Compound  Space group  Case  Theory  Remark  Highest Γ-point phonon frequency [cm^-1]  observed
LuCuS2  R3m  -  r²SCAN  without LO-TO splitting  358  -
lithium hexafluoroarsenate (LiAsF6)  R-3  -  PET-OMAD-S (machine-learned potential)  without LO-TO splitting  665  highest zone-centre phonon = 712 cm⁻¹ (powder, infrared absorption)
AgAuSn2  P-3m1  -  r²SCAN  without LO-TO splitting  162  -
fluorite-type AuGa2  -  -2.4% uniaxial strain along [001]  CHGNet 0.3.0 (machine-learned potential)  without LO-TO splitting  91  -
potassium tetrasilicate (K2Si4O9)  C2  -  r²SCAN  without LO-TO splitting  1176  K2Si4O9 (P-1): highest zone-centre phonon = 1154 cm⁻¹ (powder, micro-Raman)
HfK2O3  Cmc2_1  -  r2SCAN+rVV10  without LO-TO splitting  739  -
AcCs2LaO4  P-3m1  -  HSE  without LO-TO splitting  423  -
Au2CuIn  P-6m2  -  PET-OMAD-S (machine-learned potential)  without LO-TO splitting  207  -
Lu2ZrO5  I-4m2  -  r²SCAN  without LO-TO splitting  667  -
rock-salt InN  Fm-3m  -  SevenNet-0 (machine-learned potential)  without LO-TO splitting  267  InN (F-43m): highest zone-centre phonon = 457 cm⁻¹ (film, Raman scattering)
C2SiW  R3m  -  PET-OMAD-S (machine-learned potential)  without LO-TO splitting  771  -
L12 LaPd3  Pm-3m  -  MACE-MPA-0 (machine-learned potential)  without LO-TO splitting  128  -
lead hafnate (PbHfO3)  R3m  -  r²SCAN  without LO-TO splitting  572  -
CsCl-type AuMg  -  -2.4% uniaxial strain along [001]  r²SCAN  without LO-TO splitting  201  -
titanium dibromide (TiBr2)  Fm-3m  -  r²SCAN  without LO-TO splitting  154  -
rock-salt magnesium sulfide  Fm-3m  -  GGA-PBE  without LO-TO splitting  226  highest zone-centre phonon = 240 cm⁻¹ (infrared spectroscopy)
Mo2Ta  I4/mmm  -  PET-MAD-S 1.6 (machine-learned potential)  without LO-TO splitting  245  -
GaO3Sc  R3c  -  r²SCAN  without LO-TO splitting  664  -
sodium nitrite (NaNO2)  Imm2  -1% biaxial strain in the (010) plane  GGA-PBEsol  without LO-TO splitting  1345  unstrained NaNO2 (Imm2): highest zone-centre phonon = 1327 cm⁻¹ (powder, Raman)
beta-brass (CuZn)  -  -  rVV10  without LO-TO splitting  193  -
Mo3Nb  Cmmm  -  PET-MAD-S 1.6 (machine-learned potential)  without LO-TO splitting  223  -
Al5RuTi2  P4/mmm  -  GGA-PBEsol  without LO-TO splitting  352  -
GaIn2P3  I-4m2  -  GGA-PBEsol  without LO-TO splitting  341  -
BeK2O4Si  I-4  -  r²SCAN  without LO-TO splitting  949  -
As2GaIn2P  I-4m2  -  GGA-PBEsol  without LO-TO splitting  311  -
layered LiCoO2  R-3m  at 15 GPa  GGA-PBEsol  without LO-TO splitting  630  LiCoO2 (rhombohedral layered, R-3m) at ambient pressure: highest zone-centre phonon = 595 cm⁻¹ (Raman spectroscopy)
potassium fluoride (KF)  Fm-3m  -  GGA-PBE  without LO-TO splitting  168  highest zone-centre phonon = 185.8 cm⁻¹
B1 lithium chloride  -  +3% biaxial strain in the (110) plane  GGA-PBEsol  without LO-TO splitting  197  LiCl (Fm-3m): highest zone-centre phonon = 201 cm⁻¹ (film, far-infrared transmission)
cubic mercury telluride  F-43m  at 4 GPa  GGA-PBEsol  without LO-TO splitting  132  HgTe (zinc blende, F-43m): highest zone-centre phonon = 116 cm⁻¹ (film, 1.5 K, resonant Raman scattering)
alpha-tin  -  -  PET-OMat-S (machine-learned potential)  without LO-TO splitting  178  Sn (alpha (diamond cubic), Fd-3m): highest zone-centre phonon = 196.7 cm⁻¹ (film, 300 K, Raman mapping)
InN2Sc  P4/mmm  -  GGA-PBE  without LO-TO splitting  496  -
C2TaV  P-6m2  -  GGA-PBEsol  without LO-TO splitting  696  -